DFT results

CaCu5-type Ni5Y | r2SCAN+rVV10 | energy of formation -0.3 eV/atom; vs experiment: formation enthalpy -204.6 kJ/mol (298 K, experimental value quoted from Pasturel et al.)
AcLiSbH (P3m1, No. 156) | HSE06 | energy of formation -1.1 eV/atom
EuPt5 intermetallic (P6/mmm, No. 191) | r2SCAN | energy of formation -0.7 eV/atom
lanthanum iron antimonide (LaFe4Sb12) (Im-3, No. 204) | r2SCAN | energy of formation -0.1 eV/atom
rubidium sodium titanium oxide (RbNaTi2O5) (Cm, No. 8) | r2SCAN+rVV10 | energy of formation -2.9 eV/atom
RuAgRh2 intermetallic (P3m1, No. 156) | PBEsol | energy of formation 0.2 eV/atom
ZnUO4 (zinc uranate) (R-3m, No. 166) | r2SCAN+D4 | energy of formation -2.7 eV/atom
NpGeTe (I4/mmm, No. 139) | r2SCAN+rVV10 | energy of formation -0.8 eV/atom
LiLa2Rh2 intermetallic (P4/mbm, No. 127) | r2SCAN+rVV10 | energy of formation -0.5 eV/atom
Al2NiTi3ZrHf2 (Pm, No. 6) | PBE (remark: doubtful: it includes the strain energy of another functional's geometry) | energy of formation -0.3 eV/atom
CoB2 (cobalt diboride) (Pnma, No. 62), no spin | r2SCAN | energy of formation 0.1 eV/atom
spinel zinc chromite | r2SCAN | energy of formation -2.3 eV/atom; vs experiment: formation enthalpy -1548.1 kJ/mol, or -2.2921 eV/atom (298 K)
MnF3 (Pnma) | r2SCAN+U | energy of formation -2.8 eV/atom; vs experiment: MnF3 (C2/c): formation enthalpy -261 kcal/mol (298.15 K)
tin tantalum selenide (SnTaSe2) (P63/mmc, No. 194) | HSEsol | energy of formation -0.7 eV/atom
beta-Mg2P2O7 (C2/m) | HSE06 | energy of formation -2.7 eV/atom
cubic zinc telluride | PET-OMAD-S (machine-learned potential) | energy of formation -0.4 eV/atom; vs experiment: formation enthalpy -28.1 kcal/mol (298 K)
GdNi2P2 (I4/mmm) | r2SCAN | energy of formation -1.1 eV/atom
IrRh3 intermetallic (Pm-3m, No. 221) | PET-OMAD-S (machine-learned potential) | energy of formation 0.0 eV/atom
ScZrZn2 (Fm-3m) | r2SCAN | energy of formation -0.3 eV/atom
lanthanum platinum silicide (LaPtSi) (I41md, No. 109) | r2SCAN | energy of formation -1.3 eV/atom
Sc2CSb (P63/mmc, No. 194) | r2SCAN | energy of formation -0.9 eV/atom
tin lead phosphide (SnPbP2) (P2/m, No. 10), 1 + 1 superlattice | PBE | energy of formation 0.0 eV/atom
rhenium copper carbide (Re4Cu3C) (P-6m2, No. 187) | r2SCAN | energy of formation 0.1 eV/atom
lithium silver bismuth oxide (Li2AgBiO4) (P2/m, No. 10) | r2SCAN | energy of formation -1.2 eV/atom
magnesium manganese nitride (Mg3MnN) (Pm-3m, No. 221) | r2SCAN | energy of formation -0.2 eV/atom
ZrW8Al (R-3m), no spin | PBE | energy of formation 0.0 eV/atom
NbSiC2 (P-4m2, No. 115) | PBEsol | energy of formation 0.2 eV/atom
pyrargyrite (silver thioantimonite) | r2SCAN | energy of formation -0.2 eV/atom; vs experiment: formation enthalpy -141 kJ/mol, or -0.2088 eV/atom (powder, 298 K, EMF with solid electrolyte)
Ni4Mg2GeO8 (I4/mmm, No. 139) | r2SCAN+U | energy of formation -1.9 eV/atom
YSn3 intermetallic (Amm2, No. 38) | r2SCAN | energy of formation -0.4 eV/atom; vs experiment: YSn3 (Pm-3m): formation enthalpy -209.2 kJ/mol, or -0.5421 eV/atom (calorimetry)
rubidium zinc scandium fluoride (RbZnScF6) (F-43m, No. 216) | r2SCAN | energy of formation -3.4 eV/atom
CuTe (copper monotelluride) (P4/nmm, No. 129) | r2SCAN+rVV10 | energy of formation -0.1 eV/atom; vs experiment: CuTe (Pmmn): formation enthalpy -23.6 kJ/mol (powder, 298 K, emf)